Simulation summary

[r2SCAN+rVV10 shifted to the HSE06 gap] Cs2CaCe2S6 [C2/m]: long-wavelength index of refraction = 2.19, high-frequency dielectric constant ε_∞ = 4.81, refractive index n (λ = 589 nm) = 2.40, Δn (long-wavelength limit) = 0.187, refractive-index anisotropy at 589 nm = 0.305, direct optical absorption onset E_onset at 1 μm⁻¹ = 2.66 eV
[r2SCAN] GaIn3Ca2Te8 [Pm], biaxially strained by +1.2% in the (010) plane: lowest ω_opt(Γ) (< 0 if imaginary) = 20.59 cm^-1
[r2SCAN] Zn9Sc2Sr [R-3m]: electronic density of states at the Fermi level N(E_F) = 0.54 per eV per atom
[r2SCAN] Pr3Si2O8Cl [C2/c]: maximum phonon wavenumber = 1035 cm^-1, highest LO phonon frequency at Γ = 1035 cm^-1, arithmetic mean of the phonon frequencies = 395 cm^-1, Debye temperature θ_D from the average phonon frequency = 757 K, largest gap in the phonon spectrum = 242 cm^-1, zero-point vibrational energy = 73.4 meV atom⁻¹
[r2SCAN] Zr3WN6 [Cmc21]: maximum Pockels coefficient r_max = 3.81 pm/V, largest product of the cubed refractive index and the Pockels coefficient = 95.6 pm/V, maximum electro-optic figure of merit n³r/ε (ε along the field) = 3.37 pm/V
[r2SCAN] Pt6VMg [P4/mmm]: first-neighbor distance r(Pt–Pt) = 2.72 Å, shortest V–Pt distance = 2.72 Å, shortest Mg–Pt distance = 2.76 Å
[r2SCAN] AgIrLa2C [P4/mmm], 193Ir Mössbauer spectrum: Ir isomer shift δ (vs. Ir metal) = 1.58 mm/s
[r2SCAN+rVV10] PaK7P4 [Pmn21]: energy above the hull (EAH) = 0.0 meV atom⁻¹, cohesive energy = 2.91 eV/atom, mass density = 2.75 g/cc, spin-orbit-corrected formation energy per atom = -0.626 eV/atom
[r2SCAN+rVV10] NiSi2(111) (Fm-3m) on top of Mo2N(101) (I41/amd): shortest film–substrate distance = 2.43 Å, work function difference (NiSi2 minus Mo2N) = 1.05 eV
[r2SCAN+rVV10] CrTl3Sb2Te6 [C2/m]: spin polarization P of the electric current = 58 %
[PET-OMAD-S (machine-learned potential)] B2NP [Pmn21]: bulk modulus K = 220 GPa
[HSE06] NpAm2N4 [Pbam]: calculated E_gap = 1.70 eV
[LDA] Li5Ag [P-62m]: calculated E_gap = 0.00 eV
[r2SCAN] ZnCuS2 [R3m]: smallest eigenvalue of the plasma frequency tensor = 0.11 eV, median-to-maximum ratio of the plasma frequencies along the three principal axes = 1, α_sol (flat surface) = 75 %, light transmittance τ_v of a layer of thickness 10 nm under daylight illumination = 85 %, plasmonic FOM (−Re ε/Im ε) at 633 nm = 0.00, R(633 nm) = 14 %
[r2SCAN+rVV10] ZnCdMg2Se4 (102) [I-42m], terminated by ZnCdMg2Se4 over ZnCdMg2Se4: surface relaxation Δz of the outer Se atoms (relative to the slab center, outward positive) = 0.16 Å, surface relaxation Δz of the outer Mg atoms (relative to the slab center, outward positive) = -0.43 Å, surface relaxation Δz of the outer Cd atoms (relative to the slab center, outward positive) = -0.47 Å, surface relaxation Δz of the outer Zn atoms (relative to the slab center, outward positive) = -0.51 Å
[r2SCAN] VTa3S6Se2 [P3m1]: D(E) averaged from about 0.4 eV below to about 0.4 eV above E_F = 0.408 states/eV per atom, largest on-site spin moment = 1.038 Bohr magnetons
[PBEsol+DMFT] AuPd3Sb8 [R-3]: largest long-lived d-shell local moment in the paramagnetic state = 0.020 Bohr magnetons, maximum short-time (τ = 0) d-shell moment = 0.780 Bohr magnetons, quasiparticle mass renormalization = 1.007
[r2SCAN+rVV10] Pd(111) (Fm-3m) on top of SrZrN2(10-14) (R-3m): shortest film–substrate distance = 2.12 Å, interface dipole = 2.72 eV
[r2SCAN + SOC] Pt3Rh3Ni2 [Pmmm]: spin magnetization = 0.42 T
[HSE06 + SOC] MgCuYSe3 [P21/m], n-type conduction: absolute Seebeck coefficient S(T = 600 K) at doping level N = 1e+18 cm⁻³ = -494 uV/K, absolute Seebeck coefficient S(T = 600 K) at doping level N = 1e+19 cm⁻³ = -298 uV/K, absolute Seebeck coefficient S(T = 600 K) at doping level N = 1e+20 cm⁻³ = -124 uV/K
[r2SCAN] Cd3ZnTe4 [I-42m]: rms displacement of Zn along one axis at 0 K = 5.1 pm, rms displacement of Zn along one axis at room temperature = 13.5 pm, rms displacement of Cd along one axis at 0 K = 4.8 pm, rms displacement of Cd along one axis at room temperature = 14.6 pm, rms displacement of Te along one axis at 0 K = 4.2 pm, rms displacement of Te along one axis at room temperature = 12.2 pm
[HSE06] Ba2NiTaO6 [Fm-3m]: calculated spin-resolved band gap (one channel) = 4.40 eV
[r2SCAN+rVV10 shifted to the HSE06 gap] CdSeCl [P2/m]: calculated optical absorption onset relative to E_g = 0.34 eV, direct optical absorption onset E_onset at 10 μm⁻¹ = 3.00 eV, direct-transition absorption coefficient α(589 nm) = 0.00 per μm, η_max of an ideal 0.5 μm thick solar cell (direct transitions only) = 10.0 %
[revTPSS] mercuric sulfate [Pmn21]: lattice constant a = 6.650 Å, length of lattice vector b = 4.831 Å, lattice parameter c = 4.883 Å; vs observed: a = 6.572, b = 4.778, c = 4.812 Å (diffraction, on the paper's own axes)